Formula  Space group  System  Method  Result  experiment
InPSe2S2  P1  at 600 K  r²SCAN+rVV10  single-grain lattice thermal conductivity κ_l (a axis, 100 nm grain) 0.93 W m-1 K-1; b-axis lattice thermal conductivity of a single 100 nm grain 0.92 W m-1 K-1; lattice contribution to the thermal conductivity along c within one grain of size 100 nm 1.1 W m-1 K-1  -
ZnTlAlS4  I-4  -  r2SCAN meta-GGA  wavenumber of the lowest-lying optical phonon at the Brillouin zone centre (negative if imaginary) 75.27 1/cm; mean phonon thermal conductivity κ_ph at a temperature of 300 K 6.979 W m-1 K-1; κ_lat ⊥ c at room temperature 7.041 W m-1 K-1; κ_L along the c axis at room temperature 6.855 W m-1 K-1; average lattice thermal conductivity of the isotopically pure crystal at room temperature 7.124 W m-1 K-1  -
cubic Pu₃PbH  Pm-3m, cubic  -  r2SCAN meta-GGA  calculated E_g 0.00 eV  -
monoclinic PdBi₂  -  -  r2SCAN meta-GGA  Eliashberg coupling constant λ 0.57; relative contribution of the three lowest phonon branches to λ 31 %; superconducting transition temperature 0.99 K; superconducting Tc from anisotropic theory 1.0 K; superconducting transition temperature from the McMillan formula 1.1 K; Allen-Dynes superconducting critical temperature 1.1 K  electron–phonon coupling constant 0.54 (alpha, monoclinic centrosymmetric, single crystal, by McMillan's formula, heat capacity with McMillan analysis), superconducting temperature 1.7 K (α)
tetragonal LiMgPdF₆  P4₂nm, tetragonal  -  r2SCAN meta-GGA  in-plane electron effective mass m*_ab 1.8 m_e  -
trigonal BaVTeO₆  P-31c, trigonal  -  r2SCAN meta-GGA  shear modulus μ 41.0 GPa; Young's modulus 108 GPa; Poisson ratio 0.32; mass density 5.10 g/cm^3; bulk modulus −V(∂P/∂V) 88.1 GPa; universal anisotropy 1.8  -
rhombohedral Pa₂PuO₇  R-3m, rhombohedral  -  HSE06 hybrid DFT  calculated E_g^dir 3.13 eV  -
Cu3Co4Ni5  Pmm2  at 15 GPa  DFT (PBEsol)  density of electronic states g(E) within roughly 0.4 eV on either side of the Fermi level 1.260 states/eV per atom; spin polarisation in the vicinity of the Fermi level -59.70 %; largest atomic spin magnetic moment 1.623 Bohr magnetons  -